DFT results

Formula & Symmetry & Theory & Result & observed \\
\hline
Fm-3m Cu(100) on Fm-3m LaSb(100) & - & r²SCAN+rVV10 & work of separation per unit area 1.74 J/m2; shortest film–substrate distance 2.56 Å; Φ(Cu) − Φ(LaSb) 0.70 eV & - \\
FeSnCl$_4$ & P2$_1$/c, #14 & r²SCAN+U+rVV10 & occupied Cl 3p band center relative to the valence band maximum -2.87 eV & - \\
Sr2Pt3O9 & I23 & r2SCAN & DOS at the Fermi level 0.38 per eV per atom & - \\
C$_4$H$_7$ON & P$\bar{1}$, #2 & r²SCAN+rVV10 & Pugh's ductility index (B/G) 1.97; longitudinal acoustic velocity 4.02 km s⁻¹; shear-wave speed c$_s$ 2.21 km s⁻¹; mean acoustic wave velocity 2.47 km s⁻¹; T$_{Debye}$ 371 K; minimum lattice thermal conductivity 1.2 W/m·K & - \\
Hf2V4Ga3N3 & C2/c & r2SCAN & ΔE$_f$ -1.04 eV/atom & - \\
CsRbCu$_2$ZrSe$_4$ & P2, #3 & r²SCAN+rVV10 & electron m* (∥ a) 0.46 mₑ; effective mass of electrons along the crystallographic b axis 0.61 mₑ; effective mass of electrons along the ab-plane normal 1.4 mₑ & - \\
NaNd(SO$_4$)$_2$·H$_2$O & P3$_1$21, #152 & r2SCAN & Nd 5d orbital occupancy per atom 1.1; occupied Nd 5d band center relative to the valence band maximum -3.68 eV; H 1s orbital occupancy per atom 0.3; occupied H 1s band center relative to the valence band maximum -6.50 eV; S 3p orbital occupancy per atom 1.2; occupied S 3p band center relative to the valence band maximum -5.90 eV & - \\
NaFeO$_2$ & P4$_1$2$_1$2, #92 & r²SCAN+U & magnetic moment per atom 0.00 μB per atom & NaFeO2 (R-3m): saturation moment per atom 1.25 μB (in a saturating field, pulsed-field magnetization to 25 T) \\